Calculated properties

crystal & space group & system & method & remark & result & observed \\
\hline
Pmn21 Cu2CdSiS4(110) on P63mc ZnO(10-10) & - & - & r²SCAN+rVV10 & - & work per unit area to separate the interface into two free surfaces 0.66 J m⁻²; shortest distance across the interface 1.85 Å; interface dipole barrier -0.19 eV & - \\
Ti3ON & R-3 & compare: mixture & RPBE against the same mixture relaxed again & - & ΔE_RPBE vs. competing-phase mixture 45 meV atom⁻¹ & - \\
DyNi47Cu16 & I4/mmm, #139 & - & r²SCAN & 4f moments left out & largest local moment 0.68 μ_B; magnetization 0.43 T; absolute DOS spin polarization at E_F 56 %; energy change from FM to the most stable non-FM ordering 15 meV per magnetic atom & - \\
NpAs & Fm-3m & - & optPBE-vdW & - & average volume per atom 25.2 Å3/atom & volume = 24.67 Å³/atom (diffraction) \\